Simulation summary

Crystal & Symmetry & Case & Method & Remark & Result & experimental value \\
\hline
yttrium oxyhydroxide (YO(OH)) & #146 & - & DFT-PBE & - & crystal density 4.53 g/cm3; decomposition energy (negative if stable) 48 meV/atom; E_coh per atom 5.77 eV/atom & - \\
AlB2N2P & I-4m2 & -2.4% uniaxial strain along [100] & DFT-PBEsol & - & average electron effective mass 0.33 mₑ & - \\
calcium palladium hydride CaPd3H & #221 & - & r2SCAN, harmonic & - & r2SCAN-calculated lowest optical vibrational frequency at Γ (minus sign for imaginary modes) -254 cm⁻¹; highest q = 0 phonon frequency from the analytic part of the r2SCAN dynamical matrix 221 cm⁻¹; lowest r2SCAN vibrational frequency among modes that double the unit cell (negative for an imaginary mode) -254 cm⁻¹; maximum phonon energy ħω_max (r²SCAN) 240 cm⁻¹ & - \\
purple gold (AuAl2) & - & P = 2.5 GPa & DFT (r2SCAN) & - & EPC constant λ 0.341; electronic MFP λe (T = 300 K) 18.98 nm & - \\
tetragonal diplatinum silicide & - & P = 1.5 GPa & DFT-PBE & - & volume per atom 16 A^3/atom & Pt2Si (I4/mmm) at ambient pressure: volume = 15.49 Å³/atom (diffraction) \\
barium nitride Ba3N & #193 & - & DFT (LDA) & - & crystal density 4.39 g/cm3; D(EF) 0.75 per eV per atom & - \\
rhombohedral germanium telluride & - & - & B3LYP & - & calculated electronic band gap 1.3 eV & band gap = 0.6 eV (distorted rock salt) \\
Na4H3(OH) & R3m & - & hybrid DFT (HSE06) & - & calculated smallest direct band-gap energy Eg,dir 5.29 eV & - \\
ClH3O2P & #1 & - & r2SCAN+D4 & - & crystal density 1.71 g/cm3 & - \\
silver tetrachloroaluminate (AgAlCl4) & #112 & - & hybrid DFT (HSE06) & - & calculated smallest direct band-gap energy Eg,dir 5.26 eV; crystal density 2.37 g/cm3; decomposition energy (negative if stable) -51 meV/atom & - \\
cristobalite-type boron phosphate & #82 & biaxially strained by +1.5% in the (001) plane & HSE06@PBE & - & calculated electronic band gap 9.5 eV & - \\
D022 NbPd3 & I4/mmm & +1.2% shear strain between [001] and [110] & DFT-PBEsol & doubtful: the differences between the cells may be largely numerical noise or rounding & polarization-averaged intraband plasma energy 4.439 eV; directionally averaged resistivity–mean free path product 13.44 10⁻¹⁶ Ω m² & - \\
cadmium sulfide (CdS) & #186 & at the lattice parameters of CdSe & DFT-PBEsol & - & calculated electronic band gap 0.8 eV & unstrained CdS (P63mc): band gap = 2.42 eV (bulk) \\
BaCuFGe & #129 & - & DFT-PBEsol & - & heat of formation -1.6 eV/atom & - \\
Au supported on Ag-covered Pd(111) under an external strain of +2% & - & - & VASP (RPBE) & - & d-band centroid -3.44 eV; minimum exchange energy with the second layer 0.06 eV; residual of OH from the linear scaling relationship (LSR) 0.07 eV; oxygen reduction overvoltage 0.833 V & - \\
hexagonal zinc sulfide & - & - & DFT-PBEsol & - & crystal density 4.220 g/cm3; average distance from each atom to its closest neighbor 2.317 Å; a-axis lattice constant 3.779 Å; lattice parameter c 6.202 Å; S-site bond length averaged over the 4 nearest neighbours 2.318 Å & density = 4.09 g/cm³ (wurtzite 2H, X-ray density), a = 3.82, c = 6.26 Å (wurtzite, 300 K) \\
cesium copper gold antimonide Cs3CuAu2Sb2 & #12 & - & hybrid DFT (HSE06) & - & calculated smallest direct band-gap energy Eg,dir 1.79 eV & - \\
TlFeCr2O8 & C2/m & - & r2SCAN+U & - & max. atomic moment 3.98 Bohr magnetons; magnetisation μ0M 0.00 T; lowest energy among non-FM spin configurations, referenced to FM -6 meV per magnetic atom & - \\
lithium beryllium aluminum sulfide LiBe3AlS5 & #1 & - & DFT (r2SCAN) & - & decomposition energy (negative if stable) 44 meV/atom & - \\
CdCu2O4Si & #21 & - & hybrid DFT (HSE06) & - & calculated electronic band gap 2.2 eV & - \\
S3SeW2 & #6 & 2D sheet, 2-layer slab & vdW-DF-cx & doubtful & CBM depth below vacuum 3.9 eV & - \\
potassium cobalt tin oxide KCoSnO4 & #11 & - & r2SCAN+U & - & heat of formation -1.7 eV/atom & - \\
fluorite-type AuIn2 & - & biaxially strained by -0.8% in the (001) plane & DFT-PBEsol & - & volume per atom 23 A^3/atom & unstrained AuIn2 (Fm-3m): volume = 22.91 Å³/atom (diffraction) \\
lanthanum bismuth nitride La3BiN & #221 & - & isotropic Eliashberg theory in PBEsol & - & superconducting transition temperature from isotropic Eliashberg theory 4.2 K & - \\
thallium bromide (TlBr) & #216 & - & hybrid DFT (HSE06) & - & calculated smallest direct band-gap energy Eg,dir 3.73 eV & TlBr (Pm-3m): smallest direct gap = 3.02 eV \\
Nb2NiOs5 intermetallic & #59 & - & DFT (r2SCAN) & - & heat of formation -0.1 eV/atom & - \\
cadmium oxide (CdO) & #225 & P = 2 GPa & DFT-PBE & - & calculated electronic band gap 0.0 eV & CdO (Fm-3m) at ambient pressure: band gap = 0.84 eV (100 K, thermoreflectance) \\
Ru2CuAl intermetallic & #25 & - & MACE-MPA-0 (machine-learned potential) & - & lowest optical phonon frequency at Γ (imaginary shown as negative) 84.76 cm⁻¹ & - \\
potassium technetium sulfide KTcS4 & #88 & - & DFT (r2SCAN) & - & average electron effective mass 1.16 mₑ & - \\
Mg2CoH6 & Fm-3m & - & isotropic Eliashberg theory in PBEsol & - & superconducting transition temperature from isotropic Eliashberg theory 17.4 K & - \\
c-sodium tetraselenophosphate & - & - & DD-r2SCANH with spin-orbit coupling & - & minimum direct energy gap less the fundamental gap with the dielectric-dependent hybrid DD-r²SCANH 0.00 eV & - \\
VTa2C3 & P-3m1 & - & PET-OMat-S (machine-learned potential) & - & modulus of rigidity (Hill average) 188.2 GPa; VRH-averaged elastic modulus E 466.2 GPa; elastic tensor component C11 536.6 GPa; elastic tensor component C12 174.8 GPa; elastic tensor component C13 186.9 GPa; elastic tensor component C33 508.9 GPa & - \\